First-principles data

AgSn (#51) / PBEsol / mean atomic volume 21.1 Å³ per atom
AsPd6Sb2 (#189) / r2SCAN / Pd 4d contribution to N(EF) in states per eV per Pd atom 0.44 / Sb 5s contribution to N(EF) in states per eV per Sb atom 0.18 / Sb 5p contribution to N(EF) in states per eV per Sb atom 0.60 / As 4s contribution to N(EF) in states per eV per As atom 0.14 / As 4p contribution to N(EF) in states per eV per As atom 0.73
Zr3CrCo8 (R3m) / r2SCAN / mean atomic volume 13.6 Å³ per atom
zincblende GeSi, pair made of a F interstitial defect and a substitutional C impurity at the Si site, alloy with ordered site occupancy / HSE06 (remark: the host may rearrange around C_Si–F_i(0); C_Si(0) can rearrange into a lower defect; F_i can rearrange into a lower defect) / binding energy Eb (positive = bound) for neutral defects 0.33 eV
IrPS (#198) / r2SCAN / mean atomic volume 15.2 Å³ per atom
Ca2NTl2 (#164) / r2SCAN / abs. cross section per particle volume (small sphere in water, 400–700 nm) 19 μm²/μm³ / abs. cross section per particle volume (small sphere in water, 700–1350 nm) 4.0 μm²/μm³
LaO6Ra2Ru (#225) / r2SCAN / absolute value of the spin moment μS at the Ru site (SOC included) 1.60 μB
RhPt2Ga8 (C2/m) / r2SCAN / reflectivity for light of wavelength 450 nm 53 % / reflectivity for light of wavelength 550 nm 56 % / reflectivity for light of wavelength 633 nm 57 % / reflectivity for light of wavelength 650 nm 58 %
CuMg3Pd2 (#123) / r2SCAN / Im ε_inter at ħω = 0.5 eV 64 / Im ε_inter at ħω = 0.75 eV 29 / Im ε_inter at ħω = 1 eV 16 / Im ε_inter at ħω = 1.25 eV 11 / Im ε_inter at ħω = 1.5 eV 7.6 / Im ε_inter at ħω = 2 eV 6.6
AlSnV6 (#38) / PBEsol / elastic Debye temperature θD 452.7 K
Al3Au4La (#123) / HSE06 / compression modulus 100 GPa
Cl6NaNbRb (#163) / r2SCAN+rVV10 / electron density-of-states effective mass 3.3 m_e / effective conduction band density of states (300 K) 1.5e+20 cm^-3 / energy offset of the next same-spin conduction band 0.00 eV / absolute energy difference between the majority- and minority-spin conduction band edges 0.44 eV / mh* 8.3 m_e / hole DOS effective mass 3.9 m_e
Al2Cu2Se3Te (#5) / r2SCAN (remark: signs depend on the cell's orientation) / Pockels coefficient r43 1.06 pm/V / Pockels coefficient r63 0.91 pm/V / Pockels coefficient r32 0.88 pm/V / Pockels coefficient r52 0.76 pm/V / Pockels coefficient r41 0.70 pm/V / Pockels coefficient r22 0.68 pm/V
Au8HfW (#65) / OFR2 / mean atomic volume 17.2 Å³ per atom
CsCl-type YSb (Pm-3m) / r2SCAN+rVV10 / occupation n_4d per Y atom 2.0 / occupation n_5s per Sb atom 1.6 / occupied Sb 5s band centre relative to EF -9.41 eV / occupation n_5p per Sb atom 3.8 / occupied Sb 5p band centre relative to EF -2.64 eV
CoS (#216) / HSE06 / mean atomic volume 14.7 Å³ per atom [lab value: CoS (P63/mmc): volume = 12.66 Å³/atom (diffraction)]